Benchmark for heazlewoodite (Ni3S2)

Formation energy. In the lab it is -216.31 kJ/mol, or -0.44838 eV/atom (formation enthalpy, 298 K) and -48.5 kcal/mol, or -0.421 eV/atom (formation enthalpy, heazlewoodite). Calculations give -0.431 eV/atom with vdW-DF-cx, -0.358 eV/atom with PET-OMat-S (machine-learned potential), -0.47 eV/atom with PBEsol, -0.417 eV/atom with PET-OMATPES (a learned potential that was trained on r2SCAN), at its own relaxed structure and not DFT's, -0.563 eV/atom with LDA, -0.391 eV/atom with HSE06, -0.305 eV/atom with revPBE, -0.405 eV/atom with optB88-vdW, -0.455 eV/atom with r2SCAN+D4, -0.35 eV/atom with B3LYP, -0.376 eV/atom with PBE, -0.432 eV/atom with r2SCAN, -0.368 eV/atom with PBE0 and -0.445 eV/atom with r2SCAN+rVV10.

Density. Measurements give 5.87 g/cm³ (heazlewoodite, calculated from X-ray cell). Calculations give 5.911 g/cm³ with PBE, 6.209 g/cm³ with PBEsol and 6.07 g/cm³ with r2SCAN.

Cohesive energy. In the lab it is 4.3 eV per atom. Calculations give 4.45 eV/atom with PBE, 4.62 eV/atom with r2SCAN+rVV10, 3.99 eV/atom with RPA, on the r2SCAN structure and 4.41 eV/atom with r2SCAN.

Highest zone-center phonon (calculated without LO-TO splitting). In the lab it is 351 cm⁻¹ (Raman). Calculations give 368.1 cm⁻¹ with PBEsol, 342 cm⁻¹ with PBE, 357 cm⁻¹ with r2SCAN, 274.8 cm⁻¹ with MACE-MPA-0 (machine-learned potential), 361.6 cm⁻¹ with PET-OMAD-S (machine-learned potential), 364.6 cm⁻¹ with HISS and 351.3 cm⁻¹ with HSE06.

Entropy at 300 K. Measurements give 133.9 J/(mol K) (standard entropy, heazlewoodite, 298.15 K), 133.2 J/(mol K) (standard entropy, heazlewoodite, 298.15 K), 32.01 cal/(mol K) (standard entropy, α, 298 K) and 32 cal/(mol K) (standard entropy, 298 K, includes extrapolation below 51 K, low-temperature calorimetry). Calculations give 122 J/(K mol Ni3S2) with PBEsol and 120.9 J/(K mol Ni3S2) with PET-OMAD-S (machine-learned potential).

Lattice constant a. In the lab it is 5.74 Å (heazlewoodite), 5.746 Å (heazelwoodite, rhombohedral), 5.73 Å (heazlewoodite) and 5.731 Å (diffraction). Calculations give 5.668 Å with OFR2, 5.697 Å with optB86b-vdW, 5.674 Å with HSE06, 5.744 Å with optB88-vdW, 5.671 Å with PBE0, 5.778 Å with RPBE, 5.676 Å with r2SCAN, 5.667 Å with vdW-DF-cx, 5.725 Å with PBE, 5.762 Å with revPBE, 5.851 Å with BLYP, 5.695 Å with MS2, 5.637 Å with PBEsol and 5.581 Å with LDA.